Calculations on scheelite SrWO4 [I41/a] with PET-OMAD-S (machine-learned potential) yield a mean linear thermal expansion coefficient at 300 K of 11.54 10⁻⁶/K, a mean Grüneisen parameter at 300 K of 1.074, a heat capacity at constant pressure at 300 K of 117.00 J/(mol K) and an entropy at 298.15 K of 143.94 J/(mol K). In experiments on it, the linear thermal expansion coefficient is 8.61 10⁻⁶/K (in the basal plane, 303.15 to 773.15 K, dilatometry along a), the heat capacity is 31.413 cal/(mol K) (298 K) and the standard entropy is 138 J/(mol K) (tetragonal).
Calculations on parascandolaite (MgKF3) with GGA-PBE yield a mean linear thermal expansion coefficient at 300 K of 19.96 10⁻⁶/K, a mean Grüneisen parameter at 300 K of 1.464, a heat capacity at constant pressure at 300 K of 112.15 J/(mol K) and an entropy at 298.15 K of 127.05 J/(mol K). Experiment gives it a Grüneisen parameter of 1.6.
Calculations on B2 IrAl [Pm-3m] with PET-OMAD-S (machine-learned potential) yield a mean linear thermal expansion coefficient at 300 K of 8.390 10⁻⁶/K, a mean Grüneisen parameter at 300 K of 2.061, a heat capacity at constant pressure at 300 K of 45.30 J/(mol K) and an entropy at 298.15 K of 54.88 J/(mol K).
With GGA-PBEsol, we obtain for TiN a mean linear thermal expansion coefficient at 300 K of 6.481 10⁻⁶/K, a mean Grüneisen parameter at 300 K of 1.788, a heat capacity at constant pressure at 300 K of 37.14 J/(mol K) and an entropy at 298.15 K of 29.22 J/(mol K). In experiments on it, the linear thermal expansion coefficient is 9.3 10⁻⁶/K (293 to 1273 K), the heat capacity is 37.04 J/(mol K) (298.16 K, 99.5% TiN) and the standard entropy is 30 J/(mol K) (cubic, 298 K).